First-principles data

We ran DFT (r2SCAN) on Al₁₀Ge₂O₁₉ in Cmc2₁ and found that its bulk modulus B0 is 157 GPa.

When RhSi₄P₄ in P1 is calculated with DFT (r2SCAN), the bulk modulus B0 is 109 GPa.

We ran DFT (r2SCAN) on ErV2Ga4 in I4/mmm and found that its bulk modulus B0 is 104 GPa.

When InGa4P3Bi2 in R3m is calculated with MACE-MPA-0 (machine-learned potential), the bulk modulus B0 is 54 GPa.

We ran DFT (r2SCAN) on Hf2Pt2S2Te5Se in Cm and found that its bulk modulus B0 is 24 GPa.

When Y₄Rh₇As₆ in Im3̄m is calculated with DFT (r2SCAN), the bulk modulus B0 is 148 GPa.

When Rh₅Ni in Cmmm (on the lattice of Rh5Pt) is calculated with DFT (PBEsol), the bulk modulus B0 is 212 GPa.

We ran DFT (r2SCAN) on Ba₃Pd₃Sn in Cmcm and found that its bulk modulus B0 is 43 GPa.

We ran DFT (r2SCAN) on Sc2MgInC in P4/mmm and found that its bulk modulus B0 is 92 GPa.

When rhombohedral Bi₂Te₃ in R3̄m is calculated with PBE+D3, the bulk modulus B0 is 36 GPa. Experiment gives Bi2Te3 (R-3m) a bulk modulus of 37.4 GPa (at room temperature).

We ran MACE-MPA-0 (machine-learned potential) on Ba4Zn2Bi3P in Cm and found that its bulk modulus B0 is 31 GPa.

When Ta2WMo2 in I4mm is calculated with DFT (PBEsol), the bulk modulus B0 is 261 GPa.

We ran PET-MAD-S 1.6 (machine-learned potential) on OsRu2Pd4 in C2/m and found that its bulk modulus B0 is 215 GPa.

We ran DFT (r2SCAN) on Hf₄ZrC₄ in I4/m and found that its bulk modulus B0 is 201 GPa.

When Ir₂Cu₃Zn₄ in C2/m is calculated with DFT (r2SCAN), the bulk modulus B0 is 174 GPa.

We ran hybrid DFT (HSE06) on Mo2ZnC in P-6m2 and found that its bulk modulus B0 is 217 GPa.

We ran DFT (r2SCAN) on ScCo₄Sn₄Ge₂ in I4̄2m and found that its bulk modulus B0 is 126 GPa.

When TaB in Cmcm is calculated with DFT (r2SCAN), the bulk modulus B0 is 301 GPa. In the lab, it shows a bulk modulus of 302 GPa (compression measurement).

When AgScS₂ in P3m1 is calculated with DFT (r2SCAN), the bulk modulus B0 is 74 GPa.

When Ba-I is calculated with r²SCAN+rVV10, the bulk modulus B0 is 9 GPa. In experiments on Ba (Im-3m), the bulk modulus is 10.3 GPa (300 K).

When Zr10AlSnSb4 in I422 is calculated with DFT (r2SCAN), the bulk modulus B0 is 117 GPa.

When Hf₂ReIr in P4/mmm is calculated with DFT (r2SCAN), the bulk modulus B0 is 225 GPa.

When Bi₃SbS₆ in P2₁/m is calculated with r²SCAN+rVV10, the bulk modulus B0 is 34 GPa.

When CaMnCl₄ in I4₁/a is calculated with r²SCAN+U+rVV10, the bulk modulus B0 is 42 GPa.

We ran r²SCAN+rVV10 on AgInTeSe in Cc and found that its bulk modulus B0 is 49 GPa.

When SrB₄O₆F₂ in P1̄ is calculated with DFT (r2SCAN), the bulk modulus B0 is 27 GPa.

We ran DFT (LDA) on Sr2Pb in Fm-3m and found that its bulk modulus B0 is 28 GPa.

We ran r²SCAN+rVV10 on BiZn₄Sb₇O₁₆ in Pm and found that its bulk modulus B0 is 58 GPa.

When Y₈AsTe₄S₃ in R3̄m is calculated with r²SCAN+rVV10, the bulk modulus B0 is 79 GPa.

We ran r²SCAN+rVV10 on Ca₃BiTe₄ in I4/mmm and found that its bulk modulus B0 is 44 GPa.

When Nb₅Pt₂ in I4/mmm is calculated with DFT (r2SCAN), the bulk modulus B0 is 199 GPa.

We ran DFT (r2SCAN) on Zr₄Ta₂C₅ in C2/m and found that its bulk modulus B0 is 222 GPa.